Ag2Te4MoO12 (C2/c, 76 atoms per cell, 293 K, diffraction) by measurement -> conventional cell volume 1128 Å³, or 14.84 Å³ per atom
Re (hexagonal, P63/mmc, 2 atoms per cell) by measurement -> conventional cell volume 29.42 Å³, or 14.71 Å³ per atom
YbSi3 (I4/mmm, 32 atoms per cell, 293 K, diffraction) by measurement -> conventional cell volume 547.3 Å³, or 17.10 Å³ per atom
MnSiN2 (Pna21, Z = 4, diffraction) by measurement -> conventional cell volume 174.3 Å³, or 10.89 Å³ per atom
YSe2 (P4/nmm, 6 atoms per cell, single crystal, single-crystal X-ray diffraction) by measurement -> conventional cell volume 133.2 Å³, or 22.20 Å³ per atom
PuO2 (fluorite, Fm-3m, 12 atoms per cell) by measurement -> conventional cell volume 157.2 Å³, or 13.10 Å³ per atom
LiNi2P2 (I4/mmm, Z = 2, diffraction) by measurement -> conventional cell volume 130.4 Å³, or 13.04 Å³ per atom
La3Al (Cu3Au type, Pm-3m, 4 atoms per cell) by measurement -> conventional cell volume 132.1 Å³, or 33.03 Å³ per atom
Hf2Ge (I4/mcm, 12 atoms per cell, polycrystal, X-ray powder diffraction) by measurement -> conventional cell volume 230.2 Å³, or 19.18 Å³ per atom
NH4H2AsO4 (tetragonal, paraelectric, I-42d, Z = 4) by measurement -> conventional cell volume 456.9 Å³, or 9.52 Å³ per atom
MgCu4Sn (F-43m, Z = 4) by measurement -> conventional cell volume 349.2 Å³, or 14.55 Å³ per atom
ZnCr2O4 (spinel, Fd-3m, Z = 8) by measurement -> conventional cell volume 571.8 Å³, or 10.21 Å³ per atom